DFT results

compound; symmetry; system; functional; remark; result; measured
Li3BO3; P21/c; interstitial H, in the growth that favours it most; r²SCAN with HSE06 band edges; -; ΔHf (EF = E_VBM + Eg/2) 2.29 eV; -
TaNb2Cr2Mo; Cmmm; (010) biaxial strain, ε∥ = +2.4%, ε⊥ = 0; DFT-HSE06; -; frequency of the lowest Γ-point optical mode (negative values denote imaginary frequencies) 74.67 cm^-1; -
TaV2 Laves phase; Fd-3m; -; HISS; -; average volume per atom 14.6 A^3/atom; volume = 15.29 Å³/atom (diffraction)
Bi2Te2O5(TeO3)2; P2_1/c; Bi self-interstitial, growth conditions most conducive to defect formation; r²SCAN with HSE06 band edges; further charges may be stable; ΔHf (EF = E_VBM + Eg/2) 3.60 eV; -
Y2MnB10; Pbam; -; DFT-r2SCAN; -; "principal component of the electric field gradient at the yttrium site 1.95 ×10²¹ V/m²; electric field gradient asymmetry η at the yttrium nucleus 0.64; principal component of the electric field gradient at the manganese site 4.36 ×10²¹ V/m²; electric field gradient asymmetry η at the manganese nucleus 0.32; magnitude of CQ(Mn) 34.8 MHz; highest Mn NQR frequency 10.2 MHz"; -
Co2PtPd; P4/nmm; -; EAM (force field); -; "shear modulus (VRH average) 60.96 GPa; Hill-averaged Young's modulus 166.2 GPa; elastic constant C11 311.9 GPa; elastic constant C12 140.7 GPa; elastic constant C13 182.4 GPa; elastic constant C33 211.5 GPa"; -
ScAgCuZn; F-43m; -; DFT-HSE06; without LO-TO splitting; highest optical phonon frequency at Γ 233 cm^-1; -
Cu2GeSe0.733S2.267; Imm2; configurationally random alloy; DFT-HSE06; -; "separation between the VBM and the conduction-band edge close to wave vector (0, 0.97, 0.12) 0.70 eV; separation between the VBM and the conduction-band edge close to wave vector (0, 0.42, 0.02) 0.77 eV; separation between the VBM and the conduction-band edge close to wave vector (0, 0.76, 0) 0.79 eV"; -
Mg4PtGa3; Pmm2; -; DFT-r2SCAN; -; bulk modulus 61 GPa; -
ordered Ba0.5Sr0.5SbAs; Pm; -; r²SCAN+rVV10; -; "absorptive part of the interband relative permittivity at 0.5 eV 33; absorptive part of the interband relative permittivity at 0.75 eV 18; absorptive part of the interband relative permittivity at 1 eV 14; absorptive part of the interband relative permittivity at 1.25 eV 16; absorptive part of the interband relative permittivity at 1.5 eV 16; absorptive part of the interband relative permittivity at 2 eV 15"; -
Ca2Pd5Sn3; Cmc2_1; -; DFT-r2SCAN; -; average volume per atom 20.0 A^3/atom; -
Mg3MoN3; Cmcm; (001) surface, ending in Mg3MoN3 over Mg3MoN3; DFT-r2SCAN; -; "occupied surface-state energy relative to the VBM 0.16 eV; direction-averaged surface stress (tensile positive) 2.4 N/m"; -
Co3Pd5; P2/m; -; DFT-PBEsol; not the ground state; net magnetization 0.00 μB/atom; -
AgAu3Al4O8; Imm2; -; SevenNet-l3i5 (machine-learned potential); -; ΔEf -1.92 eV atom⁻¹; -
ReTa–a-ZrO2 interface; -; -; r²SCAN with HSE06 band edges; "a learned potential made the glass; doubtful"; barrier height ΦBp 3.94 eV; -
Na5MoO5; C2/m; -; r²SCAN+U; -; average electron effective mass 22.00 m_e; -